{"formula": "Sc₂PdCu₂", "sg": "P4/mbm, #127", "xc": "r2SCAN meta-GGA", "resistivity × MFP, worst axis [×10⁻¹⁶ Ω m²]": 12.4}
{"formula": "aluminum oxide", "sg": "Pnnm, #58", "xc": "r2SCAN meta-GGA", "EFG Vzz (Al) [×10²¹ V/m²]": -3.07, "EFG asymmetry parameter η at the Al site": 0.40, "magnitude of the Al quadrupole coupling constant [MHz]": 10.9, "highest NQR transition frequency for Al [MHz]": 3.17, "observed": "Al2O3 (C2/m): quadrupole coupling 6.4 MHz (for Al, for ²⁷Al at the tetrahedral site, the larger of two, by nuclear magnetic resonance, on a mixture with corundum)"}
{"formula": "Bi₁₂PtIr₁₅Sb₅S₁₅", "sg": "R3, #146", "xc": "r²SCAN+rVV10", "ΔHf [eV/atom]": -0.4}
{"formula": "CaCuSn2", "sg": "Immm", "xc": "r2SCAN meta-GGA", "imaginary part of the interband dielectric function at 0.5 eV": 57, "imaginary part of the interband dielectric function at 0.75 eV": 47, "imaginary part of the interband dielectric function at 1 eV": 38, "imaginary part of the interband dielectric function at 1.25 eV": 31, "imaginary part of the interband dielectric function at 1.5 eV": 27, "imaginary part of the interband dielectric function at 2 eV": 19}
{"formula": "Y₂TeS₂", "sg": "Immm, #71", "xc": "HSE06+D3", "V/N [Å³ per atom]": 29}
{"formula": "zinc silicate", "sg": "Pbca, #61", "case": "substitutional copper impurity at the silicon site (Cu_{Si})", "xc": "r²SCAN, against HSE06's band edges", "donor level below the CBM [eV]": 3.70, "acceptor ionization energy [eV]": 2.07, "min(ET − EV, EC − ET) for the deepest defect level [eV]": 2.07}
{"formula": "K₂ErBiTe₄", "sg": "P2/m, #10", "xc": "r²SCAN+rVV10 shifted to the HSE06 gap", "remark": "4f levels left out", "calculated absorption onset relative to the band gap [eV]": 0.05, "E_onset (direct absorption, α = 10/μm) [eV]": 2.62, "optical absorption coefficient for vertical transitions at a wavelength of 589 nm [per μm]": 0.00, "photovoltaic efficiency limit of a 0.5 μm film from direct optical transitions [%]": 16.3}
{"formula": "Bi(BF₄)₃", "sg": "P6₃/m, #176", "case": "interstitial hydrogen atom (Hᵢ)", "xc": "r²SCAN with HSE06 band edges", "ZPL position for hole capture by a center of charge 0 [eV]": 5.18, "lattice reorganization energy λ (h⁺ capture, initial q = 0) [eV]": 2.15, "mean phonon energy ħω for hole capture at q = 0 [meV]": 59, "classical barrier height Eb for nonradiative h⁺ capture at q = 0 [eV]": 1.06, "emission peak energy for radiative hole capture in charge state 0 [eV]": 3.03, "emission linewidth at room temperature for hole capture by the 0 charge state [eV]": 0.93}
{"formula": "SrMgBiF", "sg": "P4/nmm, #129", "case": "holes", "xc": "r²SCAN + SOC", "remark": "The undoped crystal's own electrons and holes change the coefficient by 10 μV/K or more up to 10¹⁸ per cm³ at 900 K, and the second set's often at heavier doping and lower temperature too. Those values hang on the gap, and on giving electrons and holes the same relaxation time. r2SCAN usually makes a gap too narrow. HSE06 gives these bands a gap of 0.78 eV", "peak relaxation-time-normalized power factor at room temperature [×10¹⁰ W/(m K² s)]": 11, "peak relaxation-time-normalized power factor at 600 K [×10¹⁰ W/(m K² s)]": 27, "peak relaxation-time-normalized power factor at 900 K [×10¹⁰ W/(m K² s)]": 44}
{"formula": "ZnNiP₂O₇", "sg": "P1̄, #2", "xc": "r²SCAN+U", "root-mean-square displacement of phosphorus atoms along a at 298 K [Å]": 0.061, "rms displacement of P along the b axis at 298 K [Å]": 0.060, "u_rms,∥c(P, 298 K) [Å]": 0.068, "root-mean-square displacement of oxygen atoms along a at 298 K [Å]": 0.082, "rms displacement of O along the b axis at 298 K [Å]": 0.078, "u_rms,∥c(O, 298 K) [Å]": 0.088}
{"formula": "GaAs0.6875P0.3125/AlAs on Al0.6875Ga0.3125As(001)", "xc": "HSE06 + SOC", "conduction-band edge of AlAs above that of GaAs₀.₆₈₇₅P₀.₃₁₂₅ [eV]": -0.055, "valence-band edge of GaAs₀.₆₈₇₅P₀.₃₁₂₅ above that of AlAs [eV]": 0.517, "calculated Eg(GaAs₀.₆₈₇₅P₀.₃₁₂₅) [eV]": 1.524, "calculated Eg(AlAs) [eV]": 1.986}
{"formula": "MnNiAl₂", "sg": "P4/mmm, #123", "xc": "r2SCAN meta-GGA", "ΔHf [eV/atom]": -0.5}